First-principles data

Task: estimate the r²SCAN result for Np3PS2 (Immm).
Answer: E_hull 0.0 meV per atom, crystal binding energy relative to isolated atoms 5.65 eV per atom and heat of formation with spin-orbit effects included -1.844 eV per atom

Task: estimate the r²SCAN result for rhombohedral Sr6CaZrB6O18 (R-3).
Answer: E_hull 0.0 meV per atom, crystal binding energy relative to isolated atoms 6.47 eV per atom and calculated density 4.11 g cm⁻³

Task: estimate the r²SCAN result for orthorhombic PtTl2S2 (Pbam).
Answer: E_hull 29 meV per atom, crystal binding energy relative to isolated atoms 3.62 eV per atom, calculated density 9.12 g cm⁻³ and heat of formation with spin-orbit effects included -0.407 eV per atom

Task: estimate the r²SCAN result for orthorhombic EuLiBS3 (Pnma).
Answer: E_hull 13 meV per atom, crystal binding energy relative to isolated atoms 4.57 eV per atom and calculated density 3.81 g cm⁻³

Task: estimate the r²SCAN result for monoclinic BiSrLiS3 (P21/m).
Answer: E_hull 34 meV per atom, crystal binding energy relative to isolated atoms 3.77 eV per atom, calculated density 4.58 g cm⁻³ and heat of formation with spin-orbit effects included -1.293 eV per atom

Experiment gives BaI2 (C23, Pnma) a density of 5.15 g/cm³. Experiment gives BaI2 (Pnma) a cohesive energy of 3.55 eV per atom (heats of formation) and a formation enthalpy of -602 kJ/mol (298 K).
Task: estimate the r²SCAN+rVV10 result for hexagonal barium diiodide.
Answer: E_hull 0.0 meV per atom, crystal binding energy relative to isolated atoms 3.81 eV per atom, calculated density 5.22 g cm⁻³ and heat of formation with spin-orbit effects included -2.078 eV per atom

Task: estimate the r²SCAN+U+rVV10 result for CsYVCl6 (P312).
Answer: E_hull 52 meV per atom and calculated density 2.73 g cm⁻³

Q: What does r²SCAN+rVV10 give for rhombohedral TmSm3Cs4Se8 (R-3m)?
A: The E_hull is 3 meV per atom and the calculated density is 5.67 g cm⁻³.

Task: estimate the r²SCAN+U result for rhombohedral Mo2Eu2O7 (R-3m) (remark: One compound that might be among its lowest competing phases, Eu4Mo4O11 (from the Materials Project, space group Pbam, with 76 atoms in its primitive cell), went uncalculated, so the energy above the hull may be too low).
Answer: E_hull 0.0 meV per atom

Q: What does r²SCAN+rVV10 give for tetragonal ScSeCl (P42/mmc)?
A: The E_hull is 19 meV per atom, the crystal binding energy relative to isolated atoms is 4.94 eV per atom and the calculated density is 3.49 g cm⁻³.

Q: What does r²SCAN give for NbON (C2/m)?
A: The E_hull is 58 meV per atom, the crystal binding energy relative to isolated atoms is 6.62 eV per atom and the calculated density is 5.03 g cm⁻³.

Task: estimate the r²SCAN result for monoclinic AcTlRb2F8 (P2/m).
Answer: E_hull 69 meV per atom, crystal binding energy relative to isolated atoms 4.35 eV per atom, calculated density 5.77 g cm⁻³ and heat of formation with spin-orbit effects included -3.158 eV per atom

Task: estimate the r²SCAN+rVV10 result for trigonal SnHoRbI6 (P312) (remark: 4f levels left out).
Answer: E_hull 32 meV per atom, calculated density 4.51 g cm⁻³ and heat of formation with spin-orbit effects included -1.234 eV per atom

Task: estimate the r²SCAN+rVV10 result for monoclinic C18H18OSi (P21).
Answer: E_hull 211 meV per atom, crystal binding energy relative to isolated atoms 5.03 eV per atom and calculated density 1.30 g cm⁻³

Task: estimate the r²SCAN+rVV10 result for monoclinic Sc2Br2Cl (C2/m).
Answer: E_hull 1 meV per atom, crystal binding energy relative to isolated atoms 4.32 eV per atom and calculated density 3.58 g cm⁻³

Q: What does r²SCAN give for monoclinic SnCuYSe3 (P21/m)?
A: The E_hull is 31 meV per atom, the crystal binding energy relative to isolated atoms is 4.23 eV per atom, the calculated density is 5.71 g cm⁻³ and the heat of formation with spin-orbit effects included is -1.084 eV per atom.